First-principles data

Formula; Symmetry; Case; Functional; Remark; Result; experiment
TiWAl2; P4/mmm; constrained to the TiCuAl2 lattice; DFT-r2SCAN; -; density of states N(E) averaged over approximately EF ± 0.2 eV 0.790 states/eV per atom; -
TlHg5Cl11; C2/m; -; DFT-PBE; -; net magnetic moment μ 0.00 μ_B/atom; -
LaOCl; P4/nmm; at 1.5 GPa; HSE06@PBE; -; computed minimum direct band gap 6.082 eV; -
ZnTiN2; I-42d; -; DFT-r2SCAN; -; "calculated density 4.91 g/cm³; energy above the convex hull of competing phases 11 meV atom⁻¹; cohesive energy of the solid 4.99 eV/atom"; -
Ba2CuO4; I4/mmm; -; DFT-r2SCAN; -; ΔHf -1.93 eV/atom; -
MgBeSe2; I-42d; -; r2SCAN+rVV10; -; "electron large-polaron effective mass 0.431 m0; Fröhlich αe 0.70; Fröhlich polaron binding energy for electrons 36.6 meV; Fröhlich coupling constant for holes 1.06; binding energy of the large hole polaron 55.8 meV; average energy of the polar LO modes 52 meV"; -
Ag3SbSe3; R3c; Cd(Sb), 1 out of 4; DFT-PBE; -; "computed widest band gap in the vicinity of the Fermi level 0.887 eV; computed highest occupied to lowest unoccupied eigenvalue gap 0.000 eV"; -
Ba-doped Ga18In18N36 layer with a thickness of 8 nm; -; -; HSE06 multiphonon and radiative capture coefficients in Shockley-Read-Hall statistics; -; log₁₀ of the SRH-limited carrier lifetime -9.55 s; -
Cd2MoSiO6; Fm-3m; -; DFT-PBEsol; -; "calculated density 7.004 g/cm³; avg. NN distance rNN 1.973 Å; cell parameter a 7.500 Å; avg. NN distance at the Mo site (6 neighbors) 1.971 Å"; -
AgCuSe; C2/m; -; r2SCAN+rVV10; -; ΔHf -0.12 eV/atom; -
Sr2Pb; Pnma; -; r2SCAN+rVV10; -; CBM effective mass 0.19 m0; -
CoNi4Zn2Al3; P4/mmm; non-spin-polarized; DFT-r2SCAN; -; computed Eg 0.00 eV; -
BaPb3; Pm-3m; non-spin-polarized; r2SCAN+rVV10; -; "calculated density 9.70 g/cm³; cohesive energy of the solid 3.36 eV/atom; DOS at the Fermi level 0.20 per eV per atom"; BaPb3 (Mg3In type, R-3m): density = 9.62 g/cm³ (single crystal, X-ray density, single-crystal X-ray diffraction)
Lu2TaO4(AsO4); I-4; gap: HSE06, wavelength: 589, thickness: 500; r2SCAN with independent particles and HSE06's gap, at long wavelengths; -; "static refractive index in the independent-particle approximation 1.99; long-wavelength birefringence in the independent-particle approximation 0.068"; -
BAlP2; P3m1; -; PET-OMAD-S (machine-learned potential); -; volume per atom 15.7 A^3/atom; -
Rb2MnPdF6; P4/mmm; transition: Néel; PBE force theorem, mean field; -; T_N (MFA, magnetic force theorem) 748 K; -
Pd3CuAl6; P-3m1; -; DFT-r2SCAN; -; "calculated density 5.76 g/cm³; energy above the convex hull of competing phases 41 meV atom⁻¹; cohesive energy of the solid 4.40 eV/atom; DOS at the Fermi level 0.27 per eV per atom"; -
PbMgSb2I4; P3m1; -; r2SCAN+rVV10; -; "calculated density 5.47 g/cm³; cohesive energy of the solid 2.73 eV/atom"; -
AgInCl4; C2/m; -; DFT-r2SCAN; doubtful: it includes the strain energy of another functional's geometry; ΔHf -1.11 eV/atom; -
CaMgNH; P3m1; -; DFT-HSE06; -; computed Eg 3.52 eV; -
NbMoReS6; Cm; two-dimensional (2D) nanosheet, 3 layers thick; DFT-PBE; doubtful; surface ionization potential (IP) 5.21 eV; -
La2NiGaO6; P2_1/c; double counting: following, kelvin: 600; PBEsol+DMFT at 600 K, paramagnetic; -; "PM-phase electronic gap within DMFT 0.0 eV; largest long-time local moment (z component, paramagnetic DMFT) 1.0 μ_B; largest DMFT instantaneous local moment m_inst along the spin quantisation axis 1.36 μ_B"; -
TlFeBr3; Pnma; -; r2SCAN+U; -; "highest magnetic moment on any atom 3.62 μ_B; net magnetization 0.00 T; ferromagnetic stabilization energy relative to the lowest competing magnetic order -1 meV per magnetic atom"; -
MnFeSe2; P42/nmc; -; r2SCAN+rVV10; -; volume per atom 22.1 A^3/atom; -
Cu3Au-type NaPb3; -; -; PET-OMAD; -; thermal pressure coefficient at 300 K from a machine-learning potential 3.14 MPa/K; -
UPt2AlSi; P4/nmm; -; DFT-r2SCAN; -; "highest magnetic moment on any atom 2.41 μ_B; net magnetization 0.00 T; magnitude of the spin polarization at the Fermi level 0.0 %; ferromagnetic stabilization energy relative to the lowest competing magnetic order -17 meV per magnetic atom"; -
Na3LiTi2O6; C2/c; -; DFT-r2SCAN; -; ε∞ (r2SCAN) 3.99; -
MgWO4; P21212; -; r2SCAN+rVV10; -; volume per atom 10.8 A^3/atom; MgWO4 (P2/c): volume = 11.00 Å³/atom (diffraction)
UMnAsN; P4/nmm; -; r2SCAN+rVV10; the magnetic order is undecided; "highest magnetic moment on any atom 3.68 μ_B; net magnetization 0.00 T; magnitude of the spin polarization at the Fermi level 0.0 %; ferromagnetic stabilization energy relative to the lowest competing magnetic order -115 meV per magnetic atom"; -
hcp Cd; -; -; PET-MAD-S 1.6 (machine-learned potential); -; volume per atom 22.3 A^3/atom; volume = 21.59 Å³/atom (diffraction)
CsPbF3; R3c; -; DFT-r2SCAN; -; "Fröhlich αe 5.53; Fröhlich coupling constant for holes 4.48; binding energy of the large hole polaron 187.3 meV; average energy of the polar LO modes 39 meV; clamped-ion dielectric constant ε∞ for polaron modeling 2.79; ε_static (polaron model input) 13.6"; -
Al3NP2; P3m1; +1.6% (11-20) biaxial strain; DFT-PBEsol; -; volume per atom 17.2 A^3/atom; -